Formula	Symmetry	System	Method	Result	experiment
magnesite (magnesium carbonate)	-	-	hybrid DFT (HSE06)	calculated minimum direct band gap 7.69 eV	-
cubic NbYSrBaO6	F-43m, cubic	-	hybrid DFT (HSE06)	calculated minimum direct band gap 4.51 eV; calculated electronic band gap Eg with SOC included 4.48 eV	-
trigonal FeSrTeO6	P-31c, trigonal	-	hybrid DFT (HSE06)	calculated minimum direct band gap 1.62 eV	-
triclinic C16H14CdO7	P-1, triclinic	-	hybrid DFT (HSE06)	calculated minimum direct band gap 3.74 eV; calculated electronic band gap Eg with SOC included 3.69 eV	-
triclinic VBiBaO5	P-1, triclinic	-	DFT (r2SCAN)	calculated minimum direct band gap 3.46 eV; calculated electronic band gap Eg with SOC included 3.18 eV	-
monoclinic ZnB12O24H10	P21/c, monoclinic	structure relaxed with r2SCAN+rVV10	HSE06 with spin-orbit coupling	calculated minimum direct band gap 7.93 eV	-
LiTeO2Br	P21/m	-	hybrid DFT (HSE06)	calculated minimum direct band gap 3.84 eV	-
trigonal TiTlSbO6	P312, trigonal	-	hybrid DFT (HSE06)	calculated minimum direct band gap 3.20 eV; calculated electronic band gap Eg with SOC included 2.95 eV; calculated direct band gap with SOC 3.22 eV	-
Ac2ZnMnO6	C2/m	-	hybrid DFT (HSE06)	calculated minimum direct band gap 3.57 eV; calculated electronic band gap Eg with SOC included 3.14 eV	-
Li2P2S6	C2/m	-	hybrid DFT (HSE06)	calculated minimum direct band gap 3.24 eV; calculated electronic band gap Eg with SOC included 2.87 eV	-
hexagonal GaSr6N5	P63/mcm, hexagonal	-	GW (G0W0 from r2SCAN)	calculated minimum direct band gap 1.28 eV; Z_VBM 0.71; QP weight at the CBM 0.79; calculated electronic band gap Eg with SOC included 1.28 eV; calculated direct band gap with SOC 1.28 eV	-
monoclinic Au2Cs2Se3	C2/c, monoclinic	-	hybrid DFT (HSE06)	calculated minimum direct band gap 2.15 eV; calculated electronic band gap Eg with SOC included 2.10 eV; calculated direct band gap with SOC 2.11 eV	-
tetragonal Zn4CsP3	P4/mmm, tetragonal	-	hybrid DFT (HSE06)	calculated minimum direct band gap 0.89 eV; calculated electronic band gap Eg with SOC included 0.87 eV	-
phoenicochroite (lead chromate oxide)	-	-	hybrid DFT (HSE06)	calculated minimum direct band gap 3.01 eV; calculated electronic band gap Eg with SOC included 2.68 eV; calculated direct band gap with SOC 3.03 eV	Pb2CrO5 (C2/m): band gap 2.2 eV (film, spectral photoconductivity)
orthorhombic HfCuKSe2S	Cmcm, orthorhombic	-	hybrid DFT (HSE06)	calculated minimum direct band gap 1.37 eV; calculated electronic band gap Eg with SOC included 1.30 eV; calculated direct band gap with SOC 1.35 eV	-
rhombohedral strontium aluminum tantalate	R-3m, rhombohedral	-	hybrid DFT (HSE06)	calculated minimum direct band gap 4.17 eV; calculated electronic band gap Eg with SOC included 4.08 eV; ρ 6.69 g cm⁻³; E_compound − E_competing phases 34 meV atom⁻¹	-
trigonal MnZn3S4	P3m1, trigonal	-	hybrid DFT (HSE06)	calculated minimum direct band gap 3.40 eV	-
monoclinic Mg3Ca2H10	C2/m, monoclinic	-	hybrid DFT (HSE06)	calculated minimum direct band gap 3.69 eV; calculated electronic band gap Eg with SOC included 3.50 eV	-
Cu4GeSiS6	Pc	-	hybrid DFT (HSE06)	calculated minimum direct band gap 1.71 eV; calculated electronic band gap Eg with SOC included 1.71 eV; ρ 4.15 g cm⁻³; E_compound − E_competing phases 2 meV atom⁻¹	-
Sr2BiGaO5	Cmc21	-	DFT (r2SCAN)	calculated minimum direct band gap 2.61 eV; calculated electronic band gap Eg with SOC included 2.16 eV	-
monoclinic Pd2BaS4	P21/m, monoclinic	-	DFT (r2SCAN)	calculated minimum direct band gap 1.30 eV	-
monoclinic C7H4O3S	P21/c, monoclinic	-	hybrid DFT (HSE06)	calculated minimum direct band gap 4.24 eV; calculated electronic band gap Eg with SOC included 4.24 eV	-
CsNaCaI4	Pnma	-	DFT (r2SCAN)	calculated minimum direct band gap 3.82 eV	-
triclinic CuAg2NaCl6	P1, triclinic	-	DFT (r2SCAN)	calculated minimum direct band gap 0.32 eV	-